Computed values

formula & symmetry & system & functional & remark & V/N [Å³/atom] & experiment \\
\hline
KLaSe2 & R-3m & - & DFT-r2SCAN & - & 32.4 & - \\
monoclinic In5P4Sb & Cm, monoclinic & +3% uniaxial deformation along [100] & GFN1-xTB (tight binding) & - & 28.1 & - \\
monoclinic Pb3SnSeSTe2 & Cm, monoclinic & 1:1 superlattice & DFT-PBEsol & - & 29.6 & - \\
NaSrLaH6 & P3 & - & DFT-r2SCAN & - & 13.9 & - \\
rhombohedral PtTe & R-3m, rhombohedral & - & r2SCAN+D3(BJ) & - & 22.8 & volume 22.65 Å³/atom (diffraction) \\
Ba2Cu2RhF12 & P-1 & - & r2SCAN+U & - & 13.6 & - \\
monoclinic CaSiAs2 & C2/c, monoclinic & - & DFT-r2SCAN & - & 23.8 & - \\
Cd3Ga3Sb3Se2S & Cm & - & DFT-PBEsol & doubtful: it relaxed to a cell whose proportions differ from the given one's by over 8% & 27.7 & - \\